We ran r2SCAN on MgZnGeS4 (I-4) and found that its average volume per atom is 21.8 Å³ per atom. As measured, Sr3Ge2B6O16 (P-1) has a volume of 10.87 Å³/atom (293 K, diffraction). When triclinic Sr$_3$Ge$_2$B$_6$O$_{16}$ (No. 2) is calculated with r2SCAN+rVV10, the average volume per atom is 10.8 Å³ per atom. When VLiSi2O6 (C2/c) is measured, the volume is 10.33 Å³/atom (diffraction). We ran r2SCAN+U on VLiSi$_2$O$_6$ clinopyroxene (No. 15) and found that its average volume per atom is 10.4 Å³ per atom. We ran r2SCAN+U on trigonal PuFePbO$_6$ (No. 163) and found that its average volume per atom is 14.7 Å³ per atom. We ran PBEsol on orthorhombic CdSnSrSb$_2$ (No. 36) and found that its average volume per atom is 29.8 Å³ per atom. When Mn2SeTe (Pmmn) is calculated with PET-OMat-S (machine-learned potential) (remark: not the ground state), the average volume per atom is 21.8 Å³ per atom. We ran HSEsol on SrMg5Zn12N12 (P-31m) and found that its average volume per atom is 11.1 Å³ per atom. When orthorhombic In$_3$AgCa$_2$ (No. 25) is calculated with r2SCAN, the average volume per atom is 25.8 Å³ per atom. When orthorhombic AlIn$_4$P$_4$Sb (No. 44) (under uniaxial strain of +0.75% in the [010] direction) is calculated with LDA, the average volume per atom is 25.4 Å³ per atom. In experiments on Cu2HgI4 (I-42m), the volume is 32.45 Å³/atom (diffraction). We ran rMS-RPBEl on beta-copper(I) tetraiodomercurate(II) and found that its average volume per atom is 35.6 Å³ per atom. We ran SCAN on hexagonal AlRbPH (No. 186) (under biaxial strain of -3% in the (0001) plane) and found that its average volume per atom is 20.7 Å³ per atom. We ran BEEF-vdW on 1T-ZrTe2 (P-3m1) and found that its average volume per atom is 32.1 Å³ per atom. When orthorhombic HgFeCd$_2$Te$_4$ (No. 25) (under uniaxial strain of +2.25% in the [010] direction) is calculated with PET-OMat-S (machine-learned potential), the average volume per atom is 34.7 Å³ per atom. We ran SevenNet-l3i5 (machine-learned potential) on MgFeSn2O6 (R3) and found that its average volume per atom is 11.9 Å³ per atom. When hexagonal TlCu(CO$_3$)(OH) (No. 176) is calculated with r2SCAN+U, the average volume per atom is 13.1 Å³ per atom. We ran MS-B86bl on cubic SnPtTi$_6$ (No. 200) and found that its average volume per atom is 16.8 Å³ per atom.